At the r2SCAN level, HfPdAs (I4/mmm) shows a nearest neighbours (Hf–As) of 2.66 Å and a nearest neighbours (Pd–As) of 2.71 Å.
At the r2SCAN level, orthorhombic In3Ir (Pnma) shows an elastic constant (C44) of 57.9 GPa, an elastic constant (C55) of 32.7 GPa and an elastic constant (C66) of 47.6 GPa.
At the r2SCAN level, trigonal NbHf2C3 (P-3m1) shows a rms displacement along one axis at 0 K (Hf) of 0.026 Å, a rms displacement along one axis at 0 K (Nb) of 0.032 Å and a rms displacement along one axis at 0 K (C) of 0.051 Å.
At the HSE06 with spin–orbit coupling level, monoclinic Zn2Ge2As3P (C2) shows a undoped conductivity over relaxation time (best conducting, 900 K) of 0.0020 ×10¹⁸ per Ω m s, a undoped conductivity over relaxation time (second, 900 K) of 0.0019 ×10¹⁸ per Ω m s and a undoped conductivity over relaxation time (third, 900 K) of 0.0019 ×10¹⁸ per Ω m s.
At the r2SCAN with HSE06 band edges level, interstitial Ti in La2Ti2O7 (P21) (in the growth that favours it most) (remark: further charges may be stable) shows a formation energy with Fermi level at valence band top (charge +4) of -13.74 eV, a formation energy with Fermi level at valence band top (charge +3) of -10.14 eV and a formation energy with Fermi level at valence band top (charge +2) of -6.17 eV.
According to PBEsol, monoclinic TaLa2NaO6 (P21/c) (-0.8% (010) biaxial strain) has a volume of 13.6 Å³ per atom.
According to HSE06, trigonal Nb2Mo2CN (P3m1) (remark: doubtful: it includes the strain energy of another functional's geometry) has an energy of formation of -0.44 eV per atom.
At the r2SCAN level, orthorhombic TiDy2O5 shows an electron mass (along b) of 1.6 m_e and an electron mass (along c) of 1.8 m_e.
At the r2SCAN level, trigonal Sr9H14O2 (P-3) shows a r2SCAN gap without the coupling of 3.16 eV.
According to r2SCAN+U, ilmenite cobalt titanium trioxide has an energy above hull of 0.0 meV/atom and a density of 4.97 g/cm³. In the lab, CoTiO3 (R-3) shows a density of 4.986 g/cm³ (ilmenite type, 298 K, X-ray diffraction).
According to r2SCAN, cubic Nb3Ti (Fm-3m) has a shear modulus of 16 GPa and a Young's modulus of 46 GPa. As measured, Ti0.25Nb0.75 (alloy, Im-3m) has a Young's modulus of 104 GPa (298 K, dynamic impact).
According to r2SCAN, orthorhombic Sn2Ca3O7 (Cmc21) (remark: signs depend on the cell's orientation) has a second-harmonic coefficient (d32) of -0.48 pm/V, a second-harmonic coefficient (d33) of 0.40 pm/V and a second-harmonic coefficient (d31) of -0.12 pm/V.
At the r2SCAN with spin–orbit coupling level, electrons in Cu2GaAlTe4 (I-4) (remark: The undoped crystal's own electrons and holes change the coefficient by 10 μV/K or more up to 10¹⁸ per cm³ at 900 K, and the second set's often at heavier doping and lower temperature too. Those values hang on the gap, and on giving electrons and holes the same relaxation time. r2SCAN usually makes a gap too narrow. HSE06 gives these bands a gap of 1.39 eV) shows a Seebeck coefficient at 900 K (doping 1e+18 per cm³) of -493 μV/K, a Seebeck coefficient at 900 K (doping 1e+19 per cm³) of -396 μV/K, a Seebeck coefficient at 900 K (doping 1e+20 per cm³) of -220 μV/K and a Seebeck coefficient at 900 K (doping 1e+21 per cm³) of -92 μV/K.
At the r2SCAN+rVV10 shifted to the HSE06 gap level, tetragonal Sn2RbCl5 (I4/mcm) shows an onset of direct absorption at 1 per μm of 3.88 eV, a calculated onset above band gap of 0.10 eV, an onset of direct absorption at 10 per μm of 3.97 eV, a direct absorption at 589 nm of 0.00 per μm and an efficiency of an ideal solar cell 0.5 μm thick by direct absorption of 0.1 %.
At the r2SCAN level, full-Heusler AlAu2Sc shows an electron phonon coupling lambda of 1.37, a three lowest branches share of lambda of 77 %, a superconducting temperature of 4.9 K, a superconducting temperature anisotropic of 5.1 K, a superconducting temperature by McMillan's formula of 5.0 K and a superconducting temperature by Allen and Dynes formula of 5.5 K. Experiment gives it an electron–phonon coupling constant of 0.77 (by McMillan's formula, inverted McMillan formula from Tc and the Debye temperature) and a superconducting temperature of 4.95 K (from the heat capacity, on a polycrystal).
According to r2SCAN, orthorhombic Sn2PtRh (Pmc21) has an interband ε2 (3 eV) of 14 and an interband ε2 (5 eV) of 9.9.
According to r2SCAN, monoclinic Zn5Rh4Mn (C2/m) has a volume of 13.5 Å³ per atom.
At the PBEsol level, monoclinic Ga2In2AsSb2P (Pm) shows a volume of 27.5 Å³ per atom.
According to r2SCAN, monoclinic HfSc2O5 (C2/c) has a static permittivity of 19.7.
At the r2SCAN level, monoclinic RhFe2Zr8 (C2/m) shows a states at the Fermi level of 0.69 per eV per atom.
According to r2SCAN, rock-salt sodium fluoride (Fm-3m) has an electron density of states mass of 0.57 m_e, an effective density of conduction states at 300 K of 1.1e+19 per cm³, a hole mass of 6.6 m_e, a hole density of states mass of 13 m_e, an effective density of valence states at 300 K of 1.1e+21 per cm³ and a distance to the next valence band of 0.00 eV.
According to r2SCAN+rVV10, triclinic C9H16B10O (P-1) has a mean electron mass of 9.30 electron masses.
According to r2SCAN, tetragonal Ir2MnV (P4/mmm) has a bulk modulus of 239 GPa.
At the r2SCAN level, orthorhombic ordered CoGa0.25Al0.75 (Pmmm) shows a states at the Fermi level per eV per atom of its element (Co 3d) of 0.27, a states at the Fermi level per eV per atom of its element (Ga 4s) of 0.004, a states at the Fermi level per eV per atom of its element (Ga 4p) of 0.080 and a states at the Fermi level per eV per atom of its element (Al 3p) of 0.081.